Computed values

With GGA-PBEsol, we obtain for TiTaGe₂ [P4/mmm] a lowest optical-branch frequency at the BZ center (negative for an imaginary mode) of 49.15 cm-1, a phonon contribution to the basal-plane electrical resistivity at 300 K of 47.22 μΩ·cm, an e-ph resistivity at 300 K (I ∥ c) of 41.01 μΩ·cm, a total EPC strength λ of 0.691 and an electronic mean free path at T = 300 K of 2.865 nm.
With GGA-PBEsol, we obtain for NaPd2H [Fd-3m] a formation energy per atom of -0.15 eV per atom.
With PBE+D3, we obtain for fluorite silica a theoretical band-gap energy of 1.69 eV. When SiO2 (α-quartz, P3121) is measured, the band gap is 8.9 eV.
Calculations on Li₅Hg₂Bi₅ [P4mm] with r²SCAN+rVV10 yield a fraction of incident solar radiation absorbed by a flat surface of 24 %, a plasmonic figure of merit −ε′/ε″ at 633 nm of 2.05, a 633 nm reflectivity of 70 %, a visible light transmission (VLT) at 10 nm film thickness of 42 % and a polarization contrast in reflectance at 633 nm of 57 points.
Calculations on CaCuSi [P6₃/mmc] with r²SCAN (remark: the magnetic order is undecided) yield a largest atomic magnetic moment of 0.04 μ_B, a volume magnetization μ0M of 0.04 T and a magnitude of the spin polarization at the Fermi level of 46 %.
Calculations on calcium bromide (CaBr₂) [P3̄m1] with HSE06 yield a theoretical minimum direct band gap of 5.84 eV.
With r²SCAN, we obtain for AgSiBTe₄ [I4̄] a mass density of 5.44 g cm⁻³ and an atomization energy per atom of 3.23 eV per atom.
With PET-OMat-S (machine-learned potential), we obtain for hcp Cd [P63/mmc] (+1.5% shear strain between [0001] and [11-20]) a lowest optical-branch frequency at the BZ center (negative for an imaginary mode) of 33.88 cm-1.
Calculations on Fe₂BeSi [P4/nmm] with r²SCAN yield a volume per atom of 10.0 Å^3/atom.
Calculations on CaAl₂Se₄ [I4̄] with PET-OMAD-S (machine-learned potential) yield a lowest optical-branch frequency at the BZ center (negative for an imaginary mode) of 76.74 cm-1.
With GGA-PBE, we obtain for Ba2MnSbO6 [I4/mmm] a mass density of 6.58 g cm⁻³, an atomization energy per atom of 5.03 eV per atom and a D(EF) of 0.02 per eV per atom.
With PBE+U, we obtain for LiFe₂OF₅ [Cm] a formation energy per atom of -2.52 eV per atom.
Calculations on hexagonal La2O3 [P-3m1] with GGA-PBEsol (remark: without LO-TO splitting) yield an ω_max(Γ) of 439 cm-1. When La2O3 (P-3m1) is measured, the highest zone-centre phonon is 408 cm⁻¹ (single crystal, Raman spectroscopy).
Calculations on CuPdPtS₃ [P4̄m2] (element: Cu) with PBEsol, harmonic yield a lowest Γ-point optical phonon frequency (PBEsol, negative if imaginary) of 27 cm-1, a highest zone-centre vibrational frequency in PBEsol neglecting LO–TO splitting of 449 cm-1, a lowest phonon frequency at cell-doubling q-points (PBEsol, negative if imaginary) of 14 cm-1, a most negative imaginary-mode wavenumber calculated with the PBEsol functional (0 if none) of 0 cm-1, a PBEsol highest phonon frequency ω_max of 449 cm-1 and an average phonon wavenumber in GGA-PBEsol of 233 cm-1.
With HSE06, we obtain for Sr₅NbN₅ [Pbcm] a formation energy per atom of -0.91 eV per atom.
Calculations on ordered Mg₀.₂₅Zn₀.₇₅F₂ [Immm] with PET-OMAD-S (machine-learned potential) yield a volume per atom of 11.5 Å^3/atom.